Simulation summary

formula, space group, case, theory, remark, result, experimental value
Cu2CdGeTe2S2, C2, "interstitial H, in the growth that favours it most", r2SCAN with HSE06 band edges, -, charge-state +1 formation energy (EF at the VB maximum) 1.01 eV; charge-state 0 formation energy (EF at the VB maximum) 1.92 eV; charge-state -1 formation energy (EF at the VB maximum) 2.99 eV, -
titanium orthosilicate (TiSiO4), "P-421m, no. 113", "(100)-oriented surface, slab thickness = 10.9 Å", DFT-HSE06, -, computed VBM–CBM gap 3.63 eV, -
cobalt(0001) on bismuth oxide (−101), -, -, r2SCAN+rVV10 with HSE06 band edges, -, Schottky barrier to the conduction band 1.28 eV, -
BaMgAu4Zn2, "R-3m, no. 166", -, DFT-r2SCAN, -, avg. Bader vol. (Ba) 27.7 Å³; avg. Bader vol. (Mg) 5.6 Å³; avg. Bader vol. (Au) 26.6 Å³; avg. Bader vol. (Zn) 14.4 Å³, -
TaMoRu2Si2, "Pmm2, no. 25", "superlattice, 1/1 stacking", WC, -, average DOS within approximately ±0.4 eV of the Fermi level 0.509 states/eV per atom, -
N_Si at the TiSi(111)/Si(001) interface, -, 1.12 x 10^14 cm^-2, DFT-r2SCAN, another sort of site lies lower; an idealized interface; this method failed its lab check, "energy difference ΔE for Si-site substitution in bulk-like Si, measured from the main interface site 2.32 eV; energy of an interstitial in bulk Si relative to the main interface site 2.25 eV; relative energy (Si site in the 7th atomic layer of Si vs. main interface site) 2.20 eV; substitutional impurity energy in the third atomic plane of silicon, referenced to the principal interface site 1.43 eV; energy change on moving the impurity from the main interface site to a substitutional site in the first silicon atomic layer 0.00 eV; energy of an interstitial at the interface relative to the main interface site -0.19 eV", -
ziesite (copper pyrovanadate), -, -, DFT-r2SCAN, -, G-modulus 30.3 GPa; modulus of elasticity 80.7 GPa; Poisson coefficient 0.33; density 3.87 g cm⁻³; B 70.0 GPa; A^U 2.5, "density = 3.86 g/cm³ (β (ziesite), measured specific gravity, synthetic), bulk modulus = 53.9 GPa (single crystal, single-crystal X-ray diffraction in helium)"
ZrPd4Pt, "Cmmm, no. 65", -, DFT-r2SCAN, -, Vzz(Zr) -0.91 ×10²¹ V/m²; Zr quadrupolar coupling magnitude 3.87 MHz; maximum zirconium nuclear quadrupole resonance (NQR) frequency 1.16 MHz, -